Ra3BiBO3 in #160 | r2SCAN+rVV10 | volume 27 Å³/atom
MoP in P-6m2, -0.8% uniaxial strain along [0001] | AM05 | volume 14 Å³/atom; vs experiment: unstrained MoP (P-6m2): volume = 14.35 Å³/atom (diffraction)
Li3MnFe2F12 in #109 | DFT-HSE06 | volume 11 Å³/atom
CoRhF6 in #148, NM calculation | DFT-r2SCAN | volume 11 Å³/atom
CsK2CoO2 in #139 | DFT-r2SCAN | volume 22 Å³/atom
TaNb2CN2 in P-6m2 | DFT-PBEsol | volume 11 Å³/atom
Ti2CGe MAX phase, under 3 GPa | DFT-PBEsol | volume 13 Å³/atom
SrTlAs in Pnma | r2SCAN+rVV10 | volume 29 Å³/atom
Cr3Si-type V3Pt | DFT-PBEsol | volume 13 Å³/atom; vs experiment: volume = 13.89 Å³/atom (diffraction)
HfV2NbN4 in #187 | DFT-PBEsol | volume 10 Å³/atom
CsLaHf2O6 in #65 | DFT-r2SCAN | volume 14 Å³/atom
Mg9Tl2Pb2 in #123 | DFT-r2SCAN | volume 25 Å³/atom
Cs3AgGe4 in #59 | r2SCAN+rVV10 | volume 36 Å³/atom
Li in Fm-3m, +2.4% biaxial strain in the (110) plane | MEAM (force field) | volume 22 Å³/atom; vs experiment: unstrained Li (Fm-3m): volume = 21.35 Å³/atom (diffraction)
Ca3Zr2Nb2N8 in #5 | DFT-r2SCAN | volume 14 Å³/atom
gallium vanadate (GaVO4) in #12 | DFT-r2SCAN | volume 11 Å³/atom